Calculated properties

InOBr (Pmmn) / rev-vdW-DF2 / calculated band gap 1.80 eV
rocksalt ZrC (Fm-3m), uniaxially strained by -1.5% along [110] / r2SCAN / calculated band gap 0.00 eV
Nb3Ni5Sb5 (I-4m2) / PBE / calculated band gap 0.00 eV
cubic BAs (F-43m) / LDA / calculated band gap 1.19 eV [experiment: band gap = 1.83 eV (zincblende, single crystal, UV-Vis transmission)]
NbOCl3·H2O (P21/m) / HSE06 / calculated band gap 4.16 eV
RbK3Nb3SbO12 (R-3m) / PBE0 / calculated band gap 5.61 eV
Li5Ti3Ge2B5O20 (P1) / r2SCAN / calculated band gap 4.51 eV
KLi2ThP2 (P-3m1) / r2SCAN / calculated band gap 0.00 eV
ordered Mg0.5Zn0.5Ag (Fm-3m) / vdW-DF-C09 / calculated band gap 0.00 eV
Fe2NiPt (P4/mmm) / r2SCAN / calculated band gap 0.00 eV
wurtzite GaN (P63mc), +2% biaxial strain in the (0001) plane, other dimensions held / PBE0@PBE / calculated band gap 3.52 eV [experiment: unstrained GaN (wurtzite, P63mc): band gap = 3.51 eV (2 K)]
PdF2 (Pbca) / r2SCAN / calculated band gap 1.69 eV
wurtzite BP (P63mc), uniaxially strained by +3% along [0001] / GW (G₀W₀@PBE) / calculated band gap 1.71 eV [experiment: unstrained BP (zincblende, F-43m): band gap = 2.1 eV (300 K)]
LiCu2AsSe4 (I-4) / r2SCAN / calculated band gap 0.00 eV
ordered Si0.875Ge0.125 (P-43m) / PBE / calculated band gap 0.41 eV
KAsH2 (P21/m) / DD-r2SCANH with spin-orbit coupling / calculated band gap 4.05 eV